SevenNet-l3i5+D3(BJ) (machine-learned potential) gives Ca<sub>4</sub>Ag<sub>4</sub>Te<sub>4</sub>ICl<sub>3</sub> (Cm, No. 8) a volume of 28 Å³ per atom.
BEEF-vdW predicts that gadolinium pyrosilicate (Gd<sub>2</sub>Si<sub>2</sub>O<sub>7</sub>) (C2/m, No. 12) (at 5 GPa) has a volume of 13 Å³ per atom. In the lab, Gd2Si2O7 (P-1) at ambient pressure shows a volume of 12.29 Å³/atom (diffraction).
SevenNet-l3i5 (machine-learned potential) gives La<sub>2</sub>Lu<sub>2</sub>Ge<sub>2</sub>O (I4/mmm, No. 139) a volume of 23 Å³ per atom.
r2SCAN+rVV10 predicts that Tl<sub>6</sub>SCl<sub>4</sub> (P4/mnc, No. 128) has a volume of 29 Å³ per atom.